Simulation summary

compound & symmetry & system & method & work function [eV] & lab value \\
\hline
6H-Ba$_3$YIr$_2$O$_9$ & - & (0001) surface, Ir-terminated, with BaO$_3$ beneath & r2SCAN & 4.58 & - \\
Ni$_2$O$_3$ & R-3c & (10-14) surface & r2SCAN & 6.45 & - \\
CaAl$_3$ & R-3m & (01-18) surface & r2SCAN & 3.81 & - \\
Ta$_4$FePt & P4/mcc & (101) surface, 3.9 Å thick layer & r2SCAN & 4.16 & - \\
B2 NiIn & - & (100) surface, terminated by half a plane of Ni, with In beneath & r2SCAN & 4.36 & - \\
Sc$_4$Te$_5$ & C2/m & (101) surface & r2SCAN & 3.87 & - \\
Zr$_3$RuOs$_2$B$_3$ & Pmma & (211) surface & r2SCAN & 4.10 & - \\
Ca$_4$RhIn & P-1 & (100) surface & r2SCAN & 3.05 & - \\
Ta$_4$AlC$_3$ MAX phase & - & (10-10) surface & r2SCAN & 3.79 & - \\
C15 ScCo$_2$ & - & (111) surface, Sc-terminated, with 3 Co beneath & r2SCAN & 2.50 & - \\
C14 WFe$_2$ & - & (10-10) surface & r2SCAN & 4.51 & - \\
Y$_2$C electride & - & (0001) surface & r2SCAN+rVV10 & 4.00 & Y2C (R-3m): work function 2.9 eV (polycrystal, photoelectron spectroscopy) \\
Sm$_3$Mg$_2$Al & P4/mmm & (110) surface & r2SCAN & 3.49 & - \\
Sc$_2$Mg$_2$CuAgAu$_2$ & P-4m2 & (101) surface, CuAg-terminated, with 2 Sc beneath & r2SCAN & 3.85 & - \\
IrBe3 & P63/mmc & (0001) surface & r2SCAN & 5.00 & - \\
Fe$_4$PdNi$_7$ & P-1 & (001) surface, 18.4 Å thick layer & r2SCAN & 4.97 & - \\